| Compound | Space group | Case | Method | Remark | Result | lab value |
|---|---|---|---|---|---|---|
| crystalline TaTi on amorphous HfO2 | - | - | r2SCAN | a learned potential made the glass | electrode work function (WF) after interface cleavage 4.336 eV; ideal work of separation with unrelaxed surfaces 3.733 J/m2 | - |
| Cs2VBr5 | I4mm | - | r2SCAN+U+rVV10 | - | shortest V–Br bond length 2.38 Å; shortest Cs–Br bond length 3.71 Å | - |
| ZrSi2CGe2 | Imm2 | - | r2SCAN | - | D_calc 4.498 g cm⁻³; average nearest-neighbor distance 2.180 Å; a 3.234 Å; length of lattice vector b 3.870 Å; cell length c 17.97 Å; mean Zr-site bond distance (CN = 2) 2.192 Å | - |
| C7H3ClN2O2 | P-1 | under uniaxial strain of -0.8% in the [010] direction | DD-RSH-CAM | - | computed band gap 5.78 eV | - |
| HoWC2 | Pnma | - | r2SCAN | - | interband part of Im ε(ω) at a photon energy of 3 eV 14; interband part of Im ε(ω) at a photon energy of 5 eV 8.7 | - |
| Ta18.5Lu6.9Si6O68.6 glass | - | - | r2SCAN+rVV10 | a learned potential made the glass | harmonic specific heat at 100 K 0.135 J g⁻¹ K⁻¹; harmonic specific heat at 150 K 0.195 J g⁻¹ K⁻¹; harmonic specific heat at 200 K 0.243 J g⁻¹ K⁻¹; harmonic specific heat at 250 K 0.280 J g⁻¹ K⁻¹; harmonic specific heat at 300 K 0.308 J g⁻¹ K⁻¹; harmonic specific heat at 400 K 0.347 J g⁻¹ K⁻¹ | - |
| FeAu2 | I4/mmm | - | PBEsol+DMFT at 600 K with a fixed double counting | - | minimum of the magnetic-ion character at the VBM and at the CBM (DMFT, 0 if gapless or if the gap is set by a wide band) 0.00 %; average long-lived magnetic moment of the Fe atoms from DMFT 2.71 μB | - |
| ordered Hg0.5Zn0.5Te | I-42d | under 4.5 GPa pressure | Stillinger-Weber (force field) | - | mean atomic volume 28.5 A^3/atom | - |
| Zn2SeS | P3m1 | 4 + 4 superlattice | GLLB-SC | - | computed band gap 2.45 eV | - |
| SrCu2O2 | I4_1/amd | under uniaxial strain of +1% in the [001] direction | TM | - | E_strained − E_unstrained 0.642 meV per atom; longitudinal stress in uniaxial tension (+) or compression (−) 1.396 GPa | - |
| TaN(100)–PtTe2 monolayer interface | - | - | r2SCAN+rVV10 | the sheet didn't stay whole | interfacial spacing 2.81 Å; WF of the contact 3.147 eV; vacuum level shift on adding the 2D layer 1.372 eV | - |
| V4SnGeC2 | P-6m2 | - | r2SCAN | - | shortest V–C bond length 2.03 Å; shortest V–Ge bond length 2.60 Å; shortest V–Sn bond length 2.86 Å | - |
| Ba2Cu2O3 | C2/m | - | r2SCAN | - | Ba rms displacement from equilibrium along a, ⟨u_a²⟩^(1/2), at 298 K 0.112 Å; u_rms(Ba) along b at 298 K 0.108 Å; rms vibrational amplitude of barium in the c direction at 298 K 0.123 Å; Cu rms displacement from equilibrium along a, ⟨u_a²⟩^(1/2), at 298 K 0.107 Å; u_rms(Cu) along b at 298 K 0.124 Å; rms vibrational amplitude of copper in the c direction at 298 K 0.107 Å | - |
| TiFeNi6 | P4/mmm | - | r2SCAN | - | interband part of Im ε(ω) at a photon energy of 3 eV 20; interband part of Im ε(ω) at a photon energy of 5 eV 6.9 | - |
| α-zirconium chloronitride | Pmmn | - | r2SCAN+rVV10 | - | mean atomic volume 19.6 A^3/atom | ZrNCl (R-3m): volume 17.29 Å³/atom (diffraction) |
| BaZnGe (0001) surface | P6_3/mmc | - | r2SCAN | on (0001), next to Ba and Ge | r2SCAN E_act for H2_ads dissociation 0.02 eV; TS energy for H2 bond scission calculated with the r2SCAN meta-GGA -0.07 eV; r2SCAN dissociative adsorption energy of H2 (adjacent fragments) -0.45 eV | - |